Computed values

1. rhombohedral Te2As2S in R-3m, rhombohedral: rev-vdW-DF2 volume per atom 26 Å3/atom
2. monoclinic Sn2CoCu4S7 in C2, monoclinic: PBEsol (remark: not the ground state) volume per atom 19 Å3/atom
3. hexagonal HfSiC2 in P6_3mc, hexagonal: PBEsol volume per atom 13 Å3/atom
4. trigonal Sc2S3 (scandium(III) sulfide) in P-3m1, trigonal: r²SCAN+D3(BJ) volume per atom 21 Å3/atom
5. orthorhombic Ta9Au2BiAg8Cs20Te40 in F222, orthorhombic: r²SCAN+rVV10 volume per atom 40 Å3/atom
6. rhombohedral Zr6CI12 in R-3, rhombohedral: r²SCAN+rVV10 volume per atom 32 Å3/atom
7. hexagonal Au3Zr in P6_3/mmc, hexagonal: PET-MAD-S 1.6 (machine-learned potential) volume per atom 19 Å3/atom
8. monoclinic Sn2Zr3Se8 in C2/m, monoclinic: r²SCAN+rVV10 volume per atom 28 Å3/atom
9. rhombohedral Ru3MnCu3CaO12 in R-3, rhombohedral: r²SCAN+U volume per atom 10 Å3/atom
10. cubic Cu6LuS8 in Fm-3m, cubic: SevenNet-l3i5 (machine-learned potential) volume per atom 23 Å3/atom
11. TaNb2 in Cmcm: HSE06 volume per atom 18 Å3/atom
12. orthorhombic Ir2VTiY in F222, orthorhombic: r2SCAN volume per atom 19 Å3/atom
13. rhombohedral GeNb2O6 in R3m, rhombohedral: r2SCAN volume per atom 14 Å3/atom
14. rhombohedral Ga5N2PAs2 in R3m, rhombohedral: PBEsol volume per atom 17 Å3/atom
15. trigonal HfY2N3 in P-3m1, trigonal: r2SCAN volume per atom 13 Å3/atom
16. Te4O9 in R-3: r²SCAN+rVV10 volume per atom 14 Å3/atom; vs experimental value: volume = 13.97 Å³/atom (diffraction)